1. rhombohedral CaMn₃Cl₈ [R3̄m], at 300 K: r2SCAN+U+rVV10 median speed (heat carriers along the worst direction) 1.4 km/s, median lifetime (heat carriers along the worst direction) 13 ps
2. Sr2TiO(PO4)2 [Cc], Cl on O's site, site 4a at 0.0 0.21 0.0, in the growth that favours it most: r2SCAN with HSE06 band edges (remark: further charges may be stable) formation energy with Fermi level at valence band top (charge +1) -1.71 eV, formation energy with Fermi level at valence band top (charge 0) 1.78 eV
3. Al₂₅Si₁₂.₅O₆₂.₅ glass (at.%), C at the Si position (C_Si): HSE06 (remark: this method failed its lab check; a learned potential made the glass; HSE06 spreads holes too much in silica) standard deviation over sites of the transition level above valence band (0/-1) 0.34 eV, standard deviation over sites of the transition level above valence band (-1/-2) 0.69 eV, standard deviation over sites of the transition level above valence band (0/-2) 0.33 eV
4. orthorhombic Sc₅TiIn₂ [Amm2]: r²SCAN shear modulus 44.5 GPa, Young's modulus 111 GPa, Poisson ratio 0.24, density 4.66 g/cm³, hydrostatic bulk modulus 71.5 GPa, universal anisotropy index 0.13
5. CdAl4Sb4Te [R3m]: PET-OMAD-S (machine-learned potential) lowest optical phonon at the zone centre (negative if imaginary) 30.29 cm⁻¹
6. NaCuCl2 [Pnma]: r²SCAN quadrupole coupling size (Cu) 46.2 MHz, highest NQR line (Cu) 23.2 MHz
7. hexagonal CsNiCl₃ [P6₃/mmc]: r2SCAN+U+rVV10 shifted to the HSE06 gap refractive index at 589 nm (across c) 1.80, refractive index at 589 nm (along c) 1.83 [lab value: refractive index = 1.711 (at 589 nm, in the basal plane, grain immersion in white light), refractive index = 1.812 (at 589 nm, along c, grain immersion in white light)]
8. F-43m GaP(110) on Pbca HfO2(010): r2SCAN+rVV10 work of separation 1.52 J/m², shortest distance across 1.92 Å, interface dipole 0.50 eV
9. monoclinic CsH₂AsO₃S [Cm]: r2SCAN + SOC valence spin splitting 9 meV, valence spin splitting coefficient α 0.06 eV Å, conduction spin splitting 0.00 meV
10. hexagonal InGaO₃(112̄0)/tetragonal AgGaS₂(101) junction: r2SCAN+rVV10 with HSE06 band edges valence offset (film less substrate) -1.99 eV, conduction offset (film less substrate) -0.962 eV
11. rhombohedral CdCl₂(0001)/chalcopyrite AgGaTe₂(101) junction: r2SCAN+rVV10 with HSE06 band edges valence offset (film less substrate) -3.74 eV, conduction offset (film less substrate) 0.0585 eV
12. monoclinic K₃Tl₂Br₅ [C2/m]: HSE06 calculated least direct gap 4.45 eV, calculated band gap with spin-orbit coupling 4.16 eV, calculated least direct gap with spin-orbit coupling 4.16 eV
13. hexagonal BaSr₂In₆O₁₂ [P6̄], at 300 K: r²SCAN lattice thermal conductivity 4.8 W/(m K), isotopically pure lattice thermal conductivity 4.8 W/(m K), lattice thermal conductivity in 100 nm grains 3.4 W/(m K), lattice thermal diffusivity 1.9 mm²/s, isochoric heat capacity 2.52 MJ/(m³ K), heat capacity weighted anharmonic linewidth percent of frequency 2.5
14. Tl2CdGeS4 [I-42m]: r2SCAN+rVV10 elastic constant (C11) 56.3 GPa, elastic constant (C12) 20.6 GPa, elastic constant (C13) 20.0 GPa, elastic constant (C33) 101 GPa, elastic constant (C44) 10.0 GPa, elastic constant (C66) 9.1 GPa
15. hexagonal CeNi₂Al₃ [P6/mmm]: r²SCAN calculated band gap 0.00 eV [lab value: band gap = 0 eV (metallic, no gap)]
16. tetragonal YZn₂Ge [P4/mmm], +1.6% biaxial strain in the (001) plane: PBEsol lowest optical phonon at the zone centre (negative if imaginary) 58.18 cm⁻¹